Compound, Space group, System, Method, Result, experimental value
KBiP2O7, Cmcm, -, r²SCAN, density 4.22 g/cm³; energy above competing phases 28 meV/atom; cohesive energy 4.93 eV/atom, -
pirquitasite (Ag2ZnSnS4), I-4, -, r²SCAN, computed band gap 0.91 eV, -
NaLaSe2, R-3m, -, r2SCAN+rVV10, formation energy -2.01 eV/atom, -
Ba3Zn2As2O2, R-3m, -, derived from G₀W₀@r2SCAN (with r2SCAN's spin-orbit coupling added), computed mismatch between 1.7 eV and the gap by G0W0 with spin-orbit coupling 0.65 eV, -
Ba3MgN, P63/mmc, -, r²SCAN, net magnetic moment 0.12 μB/atom, -
hexagonal GaN(10-10), -, 8.3 Å film, GGA-PBE, surface electron affinity 4.42 eV, "surface electron affinity = 4.06 eV ((10-10) face, scanning tunnelling spectroscopy in vacuum)"
K3OF, R3c, -, r²SCAN, formation energy -1.82 eV/atom, -
AuCu I, -, "neutral gold-on-copper antisite, 32-atom cell", GGA-PBE, mean outward shift of the defect site's first shell of neighbours 0.046 Å; largest shift of a host atom 0.076 Å, -